Calculated properties

compound; symmetry; method; remark; bulk-to-shear modulus ratio; longitudinal sound velocity vL [km s⁻¹]; speed of sound (transverse waves) [km s⁻¹]; mean sound speed [km s⁻¹]; Debye temp. [K]; minimum lattice thermal conductivity κ_min [W/m·K]; expt.
BaMg2Ag2Sn2; R-3m; DFT (r2SCAN); metallic, and in good metals electrons carry most of the heat; 1.79; 3.73; 2.11; 2.35; 237; 0.51; -
Ca₆CoN₅; P6₃/mcm; DFT (r2SCAN); -; 2.09; 6.70; 3.62; 4.04; 469; 1.2; -
Al₂LaO₇Sr₂; I4/mmm; DFT (r2SCAN); metallic, and in good metals electrons carry most of the heat; 2.05; 6.80; 3.69; 4.12; 536; 1.5; -
RhS₈Sb₃; R3̄m; r²SCAN+rVV10; metallic, and in good metals electrons carry most of the heat; 1.70; 3.91; 2.25; 2.50; 265; 0.60; -
AsEuFZn; P4/nmm; DFT (r2SCAN); -; 1.79; 3.94; 2.23; 2.48; 279; 0.67; -
Rh₂SbSc; I4/mmm; DFT (r2SCAN); metallic, and in good metals electrons carry most of the heat; 2.65; 5.23; 2.62; 2.94; 344; 0.90; -
Pt₁₂Sc₃Ta; P4/mmm; DFT (r2SCAN); metallic, and in good metals electrons carry most of the heat; 2.23; 4.60; 2.44; 2.72; 324; 0.84; -
CoCu₂Ni; R3m; DFT (r2SCAN); metallic, and in good metals electrons carry most of the heat; 2.52; 5.58; 2.84; 3.18; 425; 1.3; -
AlNb₅Sn₂; I4/mcm; DFT (r2SCAN); metallic, and in good metals electrons carry most of the heat; 2.03; 5.78; 3.15; 3.52; 396; 0.96; Debye temperature 340 K (tetragonal W5Si3-type, ceramic, calorimetric, low-temperature specific heat)
Ca₂NiZn; P2₁/m; DFT (r2SCAN); metallic, and in good metals electrons carry most of the heat; 2.09; 4.23; 2.29; 2.55; 264; 0.59; -
Sr2Pt5Cu5; Pmmm; DFT (r2SCAN); metallic, and in good metals electrons carry most of the heat; 2.20; 4.32; 2.30; 2.57; 297; 0.75; -
Sr5InGa5; P-6m2; DFT (r2SCAN); metallic, and in good metals electrons carry most of the heat; 1.79; 3.62; 2.05; 2.28; 223; 0.47; -
Ga₂MgPd₂Ti; P3̄m1; DFT (r2SCAN); metallic, and in good metals electrons carry most of the heat; 2.68; 4.62; 2.31; 2.59; 306; 0.81; -
CsTe₄Yb; P4/nbm; r²SCAN+rVV10; metallic, and in good metals electrons carry most of the heat; 1.66; 2.92; 1.69; 1.87; 168; 0.32; -
PdPt₁₂V₃; P4/mmm; DFT (r2SCAN); metallic, and in good metals electrons carry most of the heat; 2.50; 4.60; 2.35; 2.63; 319; 0.86; -
BiMg₂Pt; P4/mmm; DFT (r2SCAN); metallic, and in good metals electrons carry most of the heat; 9.66; 2.86; 0.86; 0.98; 106; 0.33; -